compound & symmetry & case & observed & method & remark & result \\
\hline
a-Dy$_{0.7}$Hf$_{0.3}$O$_{1.65}$/4H-SiC & - & - & - & dielectric-dependent PBE0 & a learned potential made the glass; 4f levels left out & theoretical insulator gap 5.870 eV \\
hexagonal In$_{3}$PtPd$_{2}$Y$_{3}$ & P-62m, hexagonal & - & - & r²SCAN & - & electrons per atom (filled shells, In 5s) 1.1; band centre from the Fermi level (filled shells, In 5s) -5.86 eV; electrons per atom (filled shells, In 5p) 2.3; band centre from the Fermi level (filled shells, In 5p) -2.50 eV \\
O1-NiO$_{2}$ & P-3m1, trigonal & negative charge carriers (e⁻) & - & r²SCAN+U with spin–orbit coupling & The undoped crystal's own electrons and holes change the coefficient by 10 μV/K or more up to 10¹⁸ per cm³ at 900 K, and the second set's often at heavier doping and lower temperature too. Those values hang on the gap, and on giving electrons and holes the same relaxation time. HSE06 gives these bands a gap of 2.48 eV & highest power factor over relaxation time (300 K) 24 ×10¹⁰ W/(m K² s); highest power factor over relaxation time (600 K) 63 ×10¹⁰ W/(m K² s); highest power factor over relaxation time (900 K) 98 ×10¹⁰ W/(m K² s) \\
PdSi(001)/Si(111) contact with P dopant atoms on interfacial Si sites & - & 1.3 × 10¹⁴ atoms per square centimeter & - & HSE06 & a nearly equal site gives another shift; the reference site may not be converged; an idealized interface; the same calculation in r2SCAN failed its lab check & segregation energy (from the interior of Si) -0.71 eV; segregation energy (from the interior of PdSi) -0.98 eV; partition energy (inside PdSi less inside Si) 0.27 eV \\
triclinic W$_{3}$TeF$_{16}$ & P-1, triclinic & treated as non-magnetic & - & r²SCAN+rVV10 & - & formation energy -2.69 eV/atom \\
Bi3InSe6 & R3m & - & - & r²SCAN with spin–orbit coupling & The undoped crystal's own electrons and holes change the coefficient by 10 μV/K or more up to 10¹⁸ per cm³ at 300 K, up to 10¹⁹ at 600 K and up to 10²⁰ at 900 K, and the second set's often at heavier doping and lower temperature too. Those values, of which some even have their sign reversed, hang on the gap, and on giving electrons and holes the same relaxation time. r2SCAN usually makes a gap too narrow. HSE06 gives these bands a gap of 0.29 eV & undoped conductivity over relaxation time (300 K) 0.016 ×10¹⁸ per Ω m s; undoped conductivity over relaxation time (600 K) 0.29 ×10¹⁸ per Ω m s; undoped conductivity over relaxation time (900 K) 0.99 ×10¹⁸ per Ω m s \\
NiWO4 & P2/c & - & formation enthalpy -270.9 kcal/mol (298 K) & r²SCAN+U & - & formation energy -1.94 eV/atom \\
monoclinic SnAl$_{4}$Se$_{7}$ & Pc, monoclinic & - & - & r²SCAN+rVV10 & - & bulk modulus 33 GPa \\
HfSi2 & Fddd & - & HfSi2 (Cmcm): volume 16.23 Å³/atom (diffraction) & r²SCAN & - & volume 16.0 Å³/atom \\
monoclinic AgY$_{5}$S$_{4}$ & C2/m, monoclinic & - & - & r²SCAN & - & unscreened plasma energy of free electrons 2.92 eV; least unscreened plasma energy over polarisations 2.57 eV; lowest plasmon 15.21 eV; plasmonic quality −ε1/ε2 at 633 nm 0.66; sunlight absorbed by an opaque piece 43 %; daylight through a 10 nm film 47 % \\
monoclinic Ba$_{2}$HoB$_{2}$O$_{6}$Cl & P2$_{1}$/m, monoclinic & vacancy on the Cl sublattice (VCl) & - & r²SCAN with HSE06 band edges & 4f levels left out & transition level above valence band (+1/0) 4.07 eV; transition level below conduction band (+1/0) 1.74 eV; transition level above valence band (0/-1) 4.97 eV; transition level below conduction band (0/-1) 0.84 eV \\
monoclinic Al$_{2}$Y$_{4}$O$_{9}$ & P2$_{1}$/c, monoclinic & vacancy on the Al sublattice (VAl), on the 4e position, fractional coordinates 0.09, 0.68, 0.38 & - & r²SCAN with HSE06 band edges & - & zero phonon line (electron capture at charge -2) 3.37 eV; relaxation energy (electron capture at charge -2) 1.43 eV; mean phonon energy (electron capture at charge -2) 56 meV; lower bound on the Huang Rhys factor (electron capture at charge -2) 25.7; classical barrier to nonradiative capture (electron capture at charge -2) 0.66 eV; emission peak if radiative (electron capture at charge -2) 1.94 eV \\